DFT results

Task: estimate the PBEsol result for fluorite-type Ga₂Pt [Fm-3m] (at 6 GPa).
Answer: volume 16.6 Å³/atom
In the lab, Ga2Pt (Fm-3m) at ambient pressure shows a volume of 17.21 Å³/atom (diffraction).

Task: estimate the r2SCAN result for Al₇Nb [P4/mmm].
Answer: net magnetization 0.00 Bohr magnetons per atom

Q: What does HSEsol give for GeC3O8 [C2] (+3% uniaxial strain along [100], other dimensions held)?
A: The computed energy band gap is 6.37 eV.

Q: What does r2SCAN give for NaCsH₂ [I-42d]?
A: The bulk modulus is 13 GPa.

Task: estimate the r2SCAN result for K₂Si₄S₉ [P1].
Answer: volume 23.6 Å³/atom

Task: estimate the LDA result for antifluorite Rb₂S [Fm-3m] (at 2 GPa).
Answer: lowest zone-center optical phonon frequency (negative if imaginary) 96.46 cm⁻¹, relative permittivity εr (electronic contribution, averaged over directions) 3.460, isotropically averaged refractive index n(λ → ∞) 1.860 and birefringence (ne − no) 0.000

Task: estimate the r²SCAN+U+rVV10 result for CrMgRb₂Cl₆ [I4/mmm].
Answer: net magnetization 0.40 Bohr magnetons per atom

Q: What does HSE06 give for low-cristobalite GaPO₄?
A: The computed direct gap Eg^dir is 6.63 eV.
In the lab, GaPO4 (P3121) shows a band gap of 7.1 eV.

Q: What does HSE06 give for PdTeS [Pca2₁]?
A: The computed energy band gap is 1.22 eV.

Task: estimate the r²SCAN+rVV10 result for LiBC₂N₄ [I-42d].
Answer: volume 10.4 Å³/atom

Q: What does PBEsol give for RuRh [P-3m1]?
A: The lowest zone-center optical phonon frequency (negative if imaginary) is 116.5 cm⁻¹, the phonon resistivity ρph perpendicular to c at T = 300 K is 7.822 micro-ohm cm, the phonon contribution to the c-axis resistivity at 300 K is 11.60 micro-ohm cm, the dimensionless electron–phonon coupling λel-ph is 0.445 and the mean free path of electrons at 300 K is 6.731 nm.

Task: estimate the r²SCAN+U+rVV10 result for VLiCl₃ [P-31m].
Answer: mass density 2.77 g/cm³

Q: What does PBEsol give for AlIrCuTi [F-43m]?
A: The mass density is 9.975 g/cm³, the average nearest-neighbor distance ⟨dNN⟩ is 2.615 angstrom, the cell parameter a is 6.038 angstrom and the average distance from the Cu site to its 8 nearest neighbors is 2.615 angstrom.

Q: What does PBEsol give for anatase TiO₂ [I4₁/amd] (+1.5% biaxial strain in the (110) plane)?
A: The volume is 11.5 Å³/atom.
In the lab, unstrained TiO2 (I41/amd) shows a volume of 11.35 Å³/atom (298 K, diffraction).

Q: What does r2SCAN give for AuPdYGe₂ [I-4m2]?
A: The net magnetization is 0.00 Bohr magnetons per atom.

Task: estimate the WC result for antiperovskite Sr₃NSb [Pm-3m] (+2.4% biaxial strain in the (111) plane).
Answer: computed direct band gap 0.232 eV
In experiments on Sr3NSb (Pm-3m), the optical gap is 1.15 eV (at an unstated temperature, by diffuse reflectance, on a powder).

Q: What does r2SCAN give for Ir₆GeP₂ [P-3m1]?
A: The flat-surface solar absorptance is 31 %, the quasi-static Q_LSPR (−ε1/ε2) at 800 nm is 3.04, the R(800 nm) is 87 %, the luminous transmittance in daylight (10 nm film) is 45 % and the difference in %R between polarizations (λ = 800 nm) is 0 points.

Q: What does r2SCAN give for SiGe [P-6m2] (-1.2% biaxial strain in the (10-10) plane)?
A: The strain energy is 4.195 meV/atom and the avg. in-plane stress (+ = tension) is -2.580 GPa.

Task: estimate the HSE06 result for MnRbF₅ [P4/mmm].
Answer: band gap narrowing due to parallel spin alignment (HSE06) 0.88 eV and HSE06 band gap in the ferromagnetic state 2.93 eV

Q: What does PBEsol, harmonic give for Na₃KCl₄ [Pm-3m]?
A: The lowest Γ-point optical phonon frequency (PBEsol, negative if imaginary) is 63 cm⁻¹, the PBEsol wavenumber of the highest mode at q = 0 with no LO-TO correction is 236 cm⁻¹, the PBEsol frequency of the softest cell-doubling mode (negative values denote imaginary modes) is 48 cm⁻¹, the PBEsol frequency of the most unstable phonon mode (negative, or 0 if no mode is unstable) is 0 cm⁻¹, the ω_max (PBEsol phonons) is 259 cm⁻¹ and the average phonon wavenumber in GGA-PBEsol is 126 cm⁻¹.

Q: What does PBE give for Cu₇Pd [Im-3m]?
A: The enthalpy of formation is 0.00 eV/atom.

Task: estimate the PBE result for fcc Ca [Fm-3m].
Answer: c44 17.85 GPa, Drude plasma energy ħω_p averaged over directions 4.593 eV, ρ × λ (directional average) 11.35 10⁻¹⁶ Ω m², polycrystalline Poisson's ratio ν (Hill average) 0.333, polycrystalline longitudinal elastic wave velocity vl 4.634 km/s and S-wave velocity of the polycrystalline material 2.319 km/s
In the lab, Ca (Fm-3m) shows a C44 of 14 GPa (single crystal), a Poisson's ratio of 0.31 (polycrystal, 295 K), a longitudinal speed of sound of 4180 m/s (α (Cu type, fcc)) and a transverse speed of sound of 2210 m/s (α (Cu type, fcc)).

Task: estimate the PBE result for NbBiBa₂O₆ [R-3].
Answer: mass density 6.94 g/cm³, decomposition energy ΔEd (compound minus competing phases) 26 meV/atom and cohesive energy Ec 5.67 eV/atom

Task: estimate the PBEsol result for TaTiSi₂ [P4/mmm].
Answer: lowest zone-center optical phonon frequency (negative if imaginary) 76.50 cm⁻¹, phonon resistivity ρph perpendicular to c at T = 300 K 47.57 micro-ohm cm, phonon contribution to the c-axis resistivity at 300 K 42.18 micro-ohm cm, dimensionless electron–phonon coupling λel-ph 0.772 and mean free path of electrons at 300 K 2.693 nm